triclinic CdGaAlSe3Te (P1, #1), with the lattice vectors of CdInAlSe3Te by HSE06 hybrid DFT => computed minimum direct band gap 2.352 eV
AuTaF6 (P42/mcm) by BLYP => computed minimum direct band gap 1.629 eV
wurtzite cadmium telluride by DSH => computed minimum direct band gap 1.696 eV; vs expt.: CdTe (wurtzite, P63mc): band gap 1.53 eV (nanostructure, micro-photoluminescence)
Zn6HgS6Se (R3m) by WC => computed minimum direct band gap 0.943 eV